DFT results

At the r2SCAN meta-GGA level, Hf₂Au₆Ga (C2/m) shows a Hf 5d orbital occupancy per atom of 3.1, a hafnium 5d band centre (filled states only, Fermi level at zero) of -3.38 eV, an Au 5d orbital occupancy per atom of 9.6, a gold 5d band centre (filled states only, Fermi level at zero) of -5.35 eV, a Ga 4s orbital occupancy per atom of 1.4 and a gallium 4s band centre (filled states only, Fermi level at zero) of -6.77 eV.

According to r2SCAN meta-GGA, MgNiIn (P2₁/m) has an absorption cross section per unit volume of a small sphere in water from 400 to 700 nm of 18 μm²/μm³ and an absorption cross section per unit volume of a small sphere in water from 700 to 1350 nm of 6.5 μm²/μm³.

According to vdW-DF-cx, CaC2-type strontium acetylide (+2.4% biaxial strain in the (110) plane) has an average volume per atom of 19.6 Å3/atom. As measured, unstrained SrC2 (I4/mmm) has a volume of 19.09 Å³/atom (diffraction).

According to vdW-DF-cx, TaNb₂MoS₈ (P6̄m2) (+4.5% uniaxial strain along [1-100], other dimensions held) has a density of states within about 0.4 eV of the Fermi energy of 0.547 states/eV per atom.

According to r2SCAN meta-GGA, LiZrRhPb (F4̄3m) has a theoretical band gap of 1.37 eV.

At the r2SCAN meta-GGA level, RhPdAuSn (Pmmm) shows a Rh 4d orbital occupancy per atom of 8.5, a rhodium 4d band centre (filled states only, Fermi level at zero) of -1.98 eV, a Pd 4d orbital occupancy per atom of 9.4, a palladium 4d band centre (filled states only, Fermi level at zero) of -2.91 eV, an Au 5d orbital occupancy per atom of 9.6 and a gold 5d band centre (filled states only, Fermi level at zero) of -4.70 eV.

According to r2SCAN meta-GGA, SrNi₂As₂ (102) (I4/mmm) (no spin) has a vacuum work function of 4.03 eV.

According to r2SCAN meta-GGA, elpasolite-type K₂NaGaF₆ has a formation enthalpy of -3.09 eV per atom.